Laboratory data

Researchers measured ZrRh (Pm-3m, 2 atoms per cell, diffraction) and found that its unit cell volume is 34.49 Å³.

When Ca5P3O12F (P63/m, Z = 2, diffraction) is measured, the unit cell volume is 527.1 Å³.